When MnN4VZn3 [P-43m] is calculated with DFT-r2SCAN (remark: the magnetic order is undecided), the net magnetic moment μ is 0.00 μB/atom.
We ran DFT-r2SCAN on Cu2O3Zr [Cm] and found that its net magnetic moment μ is 0.00 μB/atom.
We ran r2SCAN+U on FeO6SrTe [C2] (remark: the magnetic order is undecided) and found that its net magnetic moment μ is 0.44 μB/atom.
We ran DFT-r2SCAN on CaCu5-type Co5Y and found that its net magnetic moment μ is 1.32 μB/atom. When it is measured, the saturation moment per atom is 1.402 μB (CaCu5 type hexagonal, single crystal, 4 K, SQUID magnetometry).
When Ba2CrMoO6 [I4/mmm] is calculated with r2SCAN+U, the net magnetic moment μ is 0.00 μB/atom.
We ran DFT-r2SCAN on Cu3Zn2Ga [P2/c] and found that its net magnetic moment μ is 0.00 μB/atom.
When Cu2MgSSiTe3 [Cm] is calculated with DFT-HSE06, the net magnetic moment μ is 0.00 μB/atom.
When CaCoNiSi2 [I-4m2] is calculated with DFT-r2SCAN (remark: the magnetic order is undecided), the net magnetic moment μ is 0.00 μB/atom.
We ran r2SCAN+rVV10 on C13H13Cl3CuN4O2 [P-1] and found that its net magnetic moment μ is 0.00 μB/atom.
We ran DFT (LDA) on MnFe2Si [Fm-3m] (+3% biaxial strain in the (001) plane, other dimensions held) and found that its net magnetic moment μ is 0.75 μB/atom. In the lab, unstrained MnFe2Si (L2_1, Fm-3m) shows a saturation moment per atom of 0.44 μB.
We ran vdW-DF-cx on Bi2O2Se [I4/mmm] and found that its net magnetic moment μ is 0.00 μB/atom.
When CoIr9Ru2 [P4/mmm] is calculated with BLYP, the net magnetic moment μ is 0.06 μB/atom.